monoclinic chromium monosulfide
functional: HSEsol
spin magnetic moment μS on the chromium atom: 3.36 μ_B
expt.: ordered moment = 3.4 μB (monoclinic, for Cr, neutron diffraction)

RhNiAsO6 in P-31c
functional: r²SCAN+U
Ni phonon band center: 192 1/cm
Rh phonon band center: 275 1/cm
As phonon band center: 266 1/cm
O phonon band center: 485 1/cm

Li3NpV2S6 in C2/m
functional: DFT-r2SCAN
cell volume per atom: 17.6 Å³/atom

Cs2NaN3H6 in P42/m
functional: r²SCAN shifted to the HSE06 gap
E_onset (direct absorption, α = 1/μm): 3.27 eV
calculated absorption onset energy minus bandgap: 0.22 eV
E_onset (direct absorption, α = 10/μm): 5.29 eV
direct optical absorption coefficient α at λ = 589 nm: 0.00 per μm
ideal solar conversion efficiency of a 0.5 micron thick PV cell without phonon-assisted absorption: 2.3 %

C6H18Cl2N2O2 in P-1
functional: r²SCAN+rVV10
bulk modulus: 18 GPa

KZnF3(110) [Pm-3m] deposited on InP(110) [F-43m]
functional: r²SCAN+rVV10 with HSE06 band edges
hole barrier from KZnF3 into InP: -3.23 eV
electron barrier from InP into KZnF3: 1.76 eV

Ta3Nb4Co6 in R-3m
functional: DFT-r2SCAN
closest Co–Co contact distance: 2.41 Å
shortest Ta–Co distance: 2.50 Å
closest Nb–Nb contact distance: 2.56 Å
shortest Nb–Co distance: 2.69 Å
shortest Ta–Nb distance: 2.72 Å

AuAl in P21/m
functional: PET-MAD-S 1.6 (machine-learned potential)
remark: doubtful: it relaxed to a cell whose proportions differ from the given one's by over 8%
bulk modulus: 111 GPa

In2TeS4 in C2/m
functional: r²SCAN+D3(BJ)
wavenumber of the lowest-lying optical phonon at the Brillouin zone centre (negative if imaginary): -63.05 1/cm

ZrPbLa2O6 in R3
functional: SevenNet-0 (machine-learned potential)
wavenumber of the lowest-lying optical phonon at the Brillouin zone centre (negative if imaginary): 70.38 1/cm

Er(10-11) [P63/mmc] deposited on Ba2Bi2O5(011) [P21/c]
functional: r²SCAN+rVV10
shortest film–substrate distance: 2.07 Å
interfacial dipole: 0.99 eV

mercuric sulfide in P42/mnm
functional: r²SCAN+rVV10
Hg 5d orbital occupancy per atom: 9.9
centroid of the occupied Hg 5d PDOS (EF = 0): -6.50 eV
S 3p orbital occupancy per atom: 5.0
centroid of the occupied S 3p PDOS (EF = 0): -2.73 eV

IrBa3(21-30) surface in P63/mcm
functional: DFT-r2SCAN
surface energy per unit area: 0.24 J/m^2

Sr7H12Br2 in P-6
functional: DFT-r2SCAN
splitting of the top two valence bands: 0.00 eV

ZnCd3STe3 in Amm2
functional: DFT-HSE06
electron effective mass: 0.13 mₑ

PZO in P4mm, holes in the valence band
functional: r²SCAN+SOC
largest ratio of power factor to scattering time at 600 K with a thermopower of at least 100 μV/K in magnitude: 23 ×10¹⁰ W/(m K² s)

PtCsGe in Cmce
functional: DFT-r2SCAN
formation energy from the elements: -0.47 eV per atom

Y2NiGa in P21/m
functional: DFT-r2SCAN
calculated E_gap: 0.00 eV

Zr2ScK3S6 in C2/m
functional: DFT-r2SCAN
average K Bader charge: 0.79 e
average Sc Bader charge: 1.80 e
average Zr Bader charge: 2.03 e
average S Bader charge: -1.37 e

orthorhombic lanthanum orthoferrite in Pnma, calculated at 300 K
functional: r²SCAN+U
median phonon MFP for thermal transport: 62 nm
median group speed of heat-conducting phonon modes: 3.0 km/s
κ-weighted median phonon relaxation time: 16 ps

Pd3Au2Al4 in C2/m
functional: DFT-r2SCAN
ε1 at 633 nm: -4.2
imaginary part of the dielectric function at 633 nm: 5.9

W4Gd2O15(0 0 1) surface in P21/c, O termination above Gd and O, from the bulk band edges
functional: DFT-HSE06
VBM depth below vacuum: 7.00 eV

MnMoYSi2 in I-4m2
functional: DFT-r2SCAN
density: 5.74 g/cm³

CsCd4As3 in P4/mmm
functional: DD-RSH-CAM with spin-orbit coupling
calculated E_gap: 0.84 eV

PdRuTi2Sb2 in I-42d
functional: DFT-r2SCAN
remark: without LO-TO splitting
highest optical phonon frequency at Γ: 263 1/cm

δ-vanadium mononitride
functional: DFT (LDA)
cell volume per atom: 8.3 Å³/atom
expt.: volume = 8.77 Å³/atom (diffraction)

Al6Fe6Sc in Immm
functional: DFT-r2SCAN
formation energy from the elements: -0.34 eV per atom

YSr2KBr8 in P2/m
functional: r²SCAN+rVV10
E_above_hull: 61 meV atom⁻¹
crystal binding energy relative to isolated atoms: 3.96 eV per atom
density: 3.59 g/cm³

Rb2BaOsO4 in I-4
functional: DFT-r2SCAN
E_above_hull: 34 meV atom⁻¹
crystal binding energy relative to isolated atoms: 4.64 eV per atom
density: 6.15 g/cm³
E_form (SOC): -1.765 eV per atom

Th2S3-type titanium sesquioxide
functional: r²SCAN+U
elastic tensor component C11: 454 GPa
elastic tensor component C12: 81.0 GPa
elastic tensor component C13: 151 GPa
elastic tensor component C22: 378 GPa
elastic tensor component C23: 118 GPa
elastic tensor component C33: 362 GPa

rock-salt lanthanum monoselenide
functional: DFT-PBEsol
bulk modulus: 78 GPa
expt.: bulk modulus = 74 GPa (powder, synchrotron X-ray diffraction in a diamond anvil cell)

Hg4MgSeTe4 in Imm2
functional: mBEEF
remark: doubtful: it includes the strain energy of another functional's geometry
formation energy from the elements: -0.43 eV per atom